Calculated properties

r2SCAN + SOC run on NiFeYGe2 (I-4m2, No. 119) finished: Ni orbital magnetic moment (spin quantization axis along c) = 0.001 μ_B, Ni orbital moment for magnetization along [1 −1 0] = 0.006 μ_B
r2SCAN+rVV10 run on platinum disulfide (P21/c, No. 14) finished: E_above_hull = 65 meV atom⁻¹, atomisation energy per atom = 4.47 eV per atom, mass per unit volume = 7.37 g/cm3, formation enthalpy with spin-orbit coupling = -0.355 eV per atom; vs observed: PtS2 (P-3m1): cohesive energy 4.25 eV per atom (heats of formation), density 7.85 g/cm³ (300 K), formation enthalpy -110 kJ/mol, or -0.381 eV per atom (at 298 K)
r2SCAN + SOC run on MoCaSr2O6 (Fm-3m, No. 225), electron carriers finished: maximum power factor per unit relaxation time (PF/τ) at room temperature = 20 ×10¹⁰ W/(m K² s), maximum power factor per unit relaxation time (PF/τ) at 600 K = 52 ×10¹⁰ W/(m K² s), maximum power factor per unit relaxation time (PF/τ) at 900 K = 72 ×10¹⁰ W/(m K² s)
r2SCAN+SOC run on NbTaGe (Pnma, No. 62), (001)-oriented surface, 16.9-Å-thick slab finished: E_vac − EF = 4.3 eV
HSE06 run on γ-Si3N4 (Fd-3m), Cr on Si's site, site 8a at 0.12 0.12 0.12 finished: (2+/1+) CTL above the VBM = 0.50 eV, (2+/1+) CTL below the CBM = 4.25 eV, (1+/0) CTL above the VBM = 0.65 eV, (1+/0) CTL below the CBM = 4.10 eV, (0/1-) CTL above the VBM = 2.88 eV, (0/1-) CTL below the CBM = 1.88 eV
r2SCAN+rVV10 run on tantalum trisulfide (C2/m, No. 12) finished: R(450 nm) = 34 %, R(550 nm) = 30 %, R(633 nm) = 28 %, R(650 nm) = 27 %
r2SCAN+rVV10 run on GaSe2 (P-1) finished: me* = 0.37 m0
PET-OMAD-S (machine-learned potential) run on PdSi2 (Fm-3m, No. 225) finished: V/N = 16 Å³ per atom
r2SCAN+rVV10 run on CdPbRb2Cl6 (Fm-3m, No. 225) finished: first-neighbor distance r(Cd–Cl) = 2.59 Å, first-neighbor distance r(Pb–Cl) = 2.80 Å, first-neighbor distance r(Rb–Cl) = 3.81 Å
r2SCAN run on MgCsH3 (R-3m, No. 166), (10-11)-oriented surface, half a plane of CsH termination above Cs, from the bulk band edges finished: E_vac − E_CBM = 0.5 eV
r2SCAN run on CuBiS3 (Pnma, No. 62) finished: shear modulus μ = 21.4 GPa, Young's modulus (Y) = 54.8 GPa, lateral contraction ratio ν = 0.28, mass per unit volume = 5.40 g/cm3, bulk modulus −V(∂P/∂V) = 38.9 GPa, elastic anisotropy index Aᵁ = 1.5
r2SCAN+rVV10 run on BaAg6Bi2 (P4/mmm) finished: hyperbolic spectral bandwidth Δ(ħω) = 0.00 eV, average imaginary part of the interband relative permittivity (800–2500 nm) = 24
r2SCAN run on amorphous HfO2, Ti on Hf's site, mean over sites (remark: the same calculation in HSE06 failed its lab check; a learned potential made the glass) finished: (1+/0) CTL above the VBM = 0.07 eV, (0/1-) CTL above the VBM = 3.34 eV, (1-/2-) CTL above the VBM = 4.30 eV
HISS run on MoCoGa (F-43m) finished: calculated largest gap near EF = 0.638 eV, calculated gap between the highest occupied and lowest unoccupied levels = 0.638 eV
r2SCAN run on Pt5NiHf2 (Amm2, No. 38) finished: mass per unit volume = 18.56 g/cm3, energy relative to competing phases = 29 meV atom⁻¹, atomisation energy per atom = 6.76 eV per atom, electronic density of states at the Fermi level N(EF) = 0.17 per eV per atom
r2SCAN run on CdEuP2O7 (P-1, No. 2) finished: electron occupation of the 5d subshell per europium atom = 0.8, EF-referenced center of mass of the occupied Eu 5d partial DOS = -7.70 eV, EF-referenced center of mass of the occupied Eu 4f partial DOS = -0.10 eV, electron occupation of the 4d subshell per cadmium atom = 10, EF-referenced center of mass of the occupied Cd 4d partial DOS = -10.53 eV